Computed values

At the DFT-r2SCAN level, B4 Sc1 V1 (P6/mmm) shows a formation energy of -0.89 eV/atom.

At the r²SCAN+rVV10 level, the rock salt-structured TaC(110)–Tl(0001) interface shows a work of separation of 1.94 J/m², a work of adhesion (at most twice the metal's surface energy) of 0.94 J/m², a contact angle of 0 degrees and a spacing of 2.28 Å.

At the DFT-r2SCAN level, TbNi12B6 (R-3m) shows a mean Bader basin volume (Tb) of 16.1 Å³, a mean Bader basin volume (Ni) of 10.4 Å³ and a mean Bader basin volume (B) of 7.8 Å³.

According to DFT-r2SCAN, C36 ThMg2 (P63/mmc) has a states at the Fermi level of 0.79 per eV per atom.

According to r²SCAN+rVV10, Cl4 Fr2 Pb1 (I4/mmm) has an electron density of states mass of 0.89 m_e, an effective density of conduction states at 300 K of 2.1e+19 per cm³, a distance to the next conduction band of 0.00 eV, a hole mass of 0.37 m_e, a hole density of states mass of 1.1 m_e and an effective density of valence states at 300 K of 2.7e+19 per cm³.

According to Boltzmann equation in r²SCAN+U, Ba1 Mn2 O7 Si2 (C2/c) has a share of the lattice thermal conductivity that is tunnelling between modes at 300 K by the Boltzmann equation in r2SCAN+U of 34.14 % and a mean width of the phonons, as a share of their frequency, in r2SCAN+U at 300 K of 3.8 %.

As measured, Ba2In2O5 (Ima2) has a = 16.754, b = 6.105, c = 5.973 Å (diffraction, on the paper's own axes). According to DFT-r2SCAN, orthorhombic Ba2In2O5 (uniaxially strained by +1% along [010]) has a lattice constant a of 16.62 Å, a lattice constant b of 6.207 Å, a lattice constant c of 5.982 Å, a density of 6.288 g/cm³, a mean distance to the nearest neighbour of 2.221 Å and a shortest distance from Ba to its first shell of neighbours of 2.647 Å.

According to DFT-r2SCAN, the (101) face of Al2 Ga1 O12 V3 (I-4) (remark: may be polar) has a surface energy of 0.94 J/m2.

According to r²SCAN+U+rVV10, Cl6 In1 V1 Zn1 (C2) has an energy above hull of 106 meV/atom and a density of 3.17 g/cm³.

At the DFT-r2SCAN level, Ni3Rh4Ir2 (C2/m) (remark: metallic, and in good metals electrons carry most of the heat) shows a bulk over shear modulus of 1.98, a longitudinal sound speed of 5.62 km/s, a transverse sound speed of 3.09 km/s, a mean sound speed of 3.44 km/s, a Debye temperature of 437 K and a minimum lattice thermal conductivity of 1.2 W/(m K).

According to DFT-PBEsol, Co5 Fe11 (P4/mmm) has a mean spin polarisation of a current that phonons alone scatter of 84 %, a largest spin polarisation along any direction of a current that phonons alone scatter of 85 %, a size of the mean spin polarisation of a current that phonons alone scatter of 84 % and a phonon-limited resistivity at 300 K along the best direction of 3.57 μΩ cm.

At the r²SCAN+SOC level, hole carriers in Al2 Sb2 Sr1 (R-3m) (remark: The undoped crystal's own electrons and holes change the coefficient by 10 μV/K or more up to 10¹⁸ per cm³ at 300 K, up to 10¹⁹ at 600 K and up to 10¹⁹ at 900 K, and the second set's often at heavier doping and lower temperature too. Those values, of which some even have their sign reversed, hang on the gap, and on giving electrons and holes the same relaxation time. r2SCAN usually makes a gap too narrow. HSE06 gives these bands a gap of 0.29 eV) shows a highest power factor over relaxation time (with a coefficient of at least 100 microvolt per K, 600 K) of 4.9 ×10¹⁰ W/(m K² s) and a highest power factor over relaxation time (with a coefficient of at least 100 microvolt per K, 900 K) of 8.5 ×10¹⁰ W/(m K² s).

According to DFT-r2SCAN, O7 Pr3 Ru1 (Amm2) has a bulk over shear modulus of 1.92, a longitudinal sound speed of 5.31 km/s, a transverse sound speed of 2.95 km/s, a mean sound speed of 3.28 km/s, a Debye temperature of 402 K and a minimum lattice thermal conductivity of 1.1 W/(m K).

According to PET-OMat-S (machine-learned potential), Ba1 Co2 Pb2 (I4/mmm) (remark: without LO-TO splitting) has a highest zone-center phonon frequency of 195 cm-1.

According to DFT-r2SCAN, Mo2 Nb1 Si6 (C222) has a mean interband ε2 from 800 to 2500 nm of 11.

At the DFT-r2SCAN level, C4 Mn17 Si2 (P2_1/m) shows a nearest neighbours (Mn–C) of 1.97 Å, a nearest neighbours (Mn–Si) of 2.32 Å and a nearest neighbours (Mn–Mn) of 2.39 Å.

According to DFT-r2SCAN, gupeiite (Fe3Si) has a strongest Raman line of 243 cm-1.

At the r²SCAN+U+rVV10 shifted to the HSE06 gap level, TlCrVCl6 (P-31c) shows a calculated onset above band gap of 0.06 eV, an onset of direct absorption at 10 per μm of 1.97 eV, a direct absorption at 589 nm of 14 per μm and an efficiency of an ideal solar cell 0.5 μm thick by direct absorption of 13.9 %.

According to DFT-r2SCAN, TaIr2 (Cmmm) (-1.5% uniaxial strain along [100]) has a volume of 15.2 Å³/atom.

According to r²SCAN with HSE06 band edges, an arsenic interstitial in O1 Zn1 (remark: further charges may be stable) has a unpaired electrons (charge +3) of 0.00, a unpaired electrons (charge +1) of 0.00 and a unpaired electrons (charge 0) of 1.

Measurements on CdO (Fm-3m) find a volume of 12.94 Å³/atom (diffraction). At the rVV10 level, rocksalt CdO shows a volume of 13.7 Å³/atom.

At the DFT-r2SCAN level, Ta3MoFe2 (P4/mmm) shows a colour CIELAB (L*) of 82, a colour CIELAB (a*) of -2, a colour CIELAB (b*) of 3 and a colour CIELAB (C*) of 4.

At the r²SCAN+rVV10 with HSE06 band edges level, a gallium self-interstitial in Ga1 In1 S3 (Cmc2_1) (optimal growth conditions for forming the defect) (remark: further charges may be stable) shows a formation energy with Fermi level in mid gap of 0.75 eV.

According to r²SCAN+rVV10, the (100) face of C5H4 (P1) has a surface energy of 0.10 J/m2.

In the lab, Mn3Ge (P63/mmc) shows a bulk modulus of 66 GPa (hexagonal, resonant ultrasound spectroscopy). At the DFT-r2SCAN level, hexagonal Mn3Ge (P6_3/mmc) shows a log moment slope with log volume of 1.19 and a hydrostatic bulk modulus of 70.4 GPa.

According to r²SCAN+rVV10, a film of Sn(100) on LuS(100) has a work of separation of 1.39 J/m², a shortest distance across of 3.01 Å and a contact potential of 1.59 eV.

At the DFT (LDA) level, CdZn2Se3 (P3m1) shows a calculated band gap of 0.54 eV.

According to DFT-r2SCAN, Am4 Np1 O10 (I4/mmm) has an interband ε2 (3 eV) of 0.96 and an interband ε2 (5 eV) of 4.1.

At the HSE06+SOC level, conduction-band electrons in Ag2 Cu1 P1 S4 (I-4) shows a highest power factor over relaxation time (300 K) of 6.2 ×10¹⁰ W/(m K² s), a highest power factor over relaxation time (600 K) of 21 ×10¹⁰ W/(m K² s) and a highest power factor over relaxation time (900 K) of 38 ×10¹⁰ W/(m K² s).

According to DFT-r2SCAN, F6 In1 Ta1 (Fm-3m) (remark: has imaginary modes) has a highest polar longitudinal frequency of 631 cm-1.

At the DFT-r2SCAN level, Al1 Cu2 Mg1 (Fm-3m) shows a nearest neighbours (Cu–Al) of 2.62 Å and a nearest neighbours (Mg–Cu) of 2.62 Å.

According to DFT-r2SCAN, Al1 O7 P2 Rb1 (P-1) has an electron mass (at 4° from [11−1]) of 0.44 m_e, an electron mass (at 22° from [1−10]) of 0.54 m_e and an electron mass (at 21° from [111]) of 0.56 m_e.